Computed values

- InAl$_{3}$P$_{3}$Bi [P3m1, trigonal], at 3 GPa: PET-MAD-S 1.6 (machine-learned potential) volume per atom 23.4 A^3/atom
- B20 PtAl [P213]: WC volume per atom 14.5 A^3/atom
- Ga$_{6}$Mg$_{2}$Y [P6/mmm, hexagonal]: DFT-r2SCAN volume per atom 18.9 A^3/atom
- MnPb4 [Fmmm], +1% biaxial strain in the (001) plane: DFT-PBEsol (remark: not the ground state) volume per atom 28.5 A^3/atom
- Ca2Co(CN)2 [Ibam]: DFT-r2SCAN volume per atom 12.5 A^3/atom
- TiWS$_{3}$Te [P3m1, trigonal]: rVV10 volume per atom 20.8 A^3/atom
- Heusler SnRu$_{2}$Ti [Fm-3m, cubic]: DFT-r2SCAN volume per atom 15.3 A^3/atom
- Al$_{3}$NiTa$_{2}$ [P6$_{3}$/mmc, hexagonal]: EAM (force field) (remark: doubtful: it relaxed to a cell whose proportions differ from the given one's by over 8%) volume per atom 16.0 A^3/atom
- AlF3 [Pm-3m]: r2SCAN0 volume per atom 11.4 A^3/atom [observed: AlF3 (R-3c): volume 10.90 Å³/atom (diffraction)]
- AgLa$_{3}$O$_{6}$ [P2/m, monoclinic]: HSEsol volume per atom 15.0 A^3/atom
- V$_{2}$Zn$_{2}$BaO$_{8}$ [R-3, rhombohedral]: DFT-r2SCAN volume per atom 12.8 A^3/atom
- β-tridymite SiO2 [P63/mmc]: DFT-PBEsol volume per atom 17.4 A^3/atom [observed: volume 15.23 Å³/atom (diffraction)]
- RbCd4P2Bi [R-3m]: MS-PBEl volume per atom 28.7 A^3/atom
- TiPt2Al [P4/mmm], -3% biaxial strain in the (001) plane: optB88-vdW volume per atom 14.7 A^3/atom
- ScAgEuS$_{3}$ [C2/m, monoclinic]: DFT-r2SCAN volume per atom 21.1 A^3/atom
- La6Au2PN [P21/c]: r2SCAN+rVV10 volume per atom 28.0 A^3/atom